Simulation summary

We ran DFT-r2SCAN on EuSbO2Br (Cmcm, orthorhombic) and found that its total magnetic moment per atom is 1.40 μB per atom.

When Ba3YMo2O9 (C2/m, monoclinic) is calculated with r²SCAN+U, the total magnetic moment per atom is 0.00 μB per atom.

When Au(BF4)F (P4/n, tetragonal) is calculated with DFT-r2SCAN, the total magnetic moment per atom is 0.00 μB per atom.

When Fr2KCeF6 (Fm-3m, cubic) is calculated with r²SCAN+U, the total magnetic moment per atom is 0.10 μB per atom.

When Ni2MnSbO6 (P1, triclinic) is calculated with r²SCAN+U, the total magnetic moment per atom is 0.40 μB per atom.

We ran r²SCAN+rVV10 on LaGa3O6 (Pna21) and found that its total magnetic moment per atom is 0.00 μB per atom.

We ran SOGGA11 on V2Fe (P-3m1, trigonal) (in the unit cell of V2Ru) and found that its total magnetic moment per atom is 0.00 μB per atom.

We ran r²SCAN+U+rVV10 on RbLiWBr6 (C2/c, monoclinic) and found that its total magnetic moment per atom is 0.00 μB per atom.

We ran DFT-r2SCAN on UTcC2 (Pnma, orthorhombic) and found that its total magnetic moment per atom is 0.27 μB per atom.

We ran r²SCAN+rVV10 on V4MoSe9S (R3m, rhombohedral) and found that its total magnetic moment per atom is 0.00 μB per atom.

When DyCuGa3 (I-4m2, tetragonal) is calculated with DFT-r2SCAN (remark: 4f moments left out), the total magnetic moment per atom is 0.00 μB per atom.

We ran r²SCAN+rVV10 on K2PaI2Br4 (C2/m) and found that its total magnetic moment per atom is 0.11 μB per atom.

When ordered K1.5Na0.5NpO3 (C2/c, monoclinic) is calculated with DFT-r2SCAN, the total magnetic moment per atom is 0.00 μB per atom.

When forsterite (magnesium orthosilicate) (Pnma, orthorhombic) is calculated with r²SCAN+U, the total magnetic moment per atom is 0.00 μB per atom.

When MnGaGe (P4/nmm, tetragonal) (under biaxial strain of -2.4% in the (100) plane) is calculated with r²SCAN+rVV10, the total magnetic moment per atom is 0.90 μB per atom. Measurements on unstrained MnGaGe (P4/nmm) find a saturation moment per atom of 0.5533 μB (4.2 K, saturation magnetization).

We ran DFT-r2SCAN on Ti2RhCu2Ge2Si2 (Cmce, orthorhombic) and found that its total magnetic moment per atom is 0.00 μB per atom.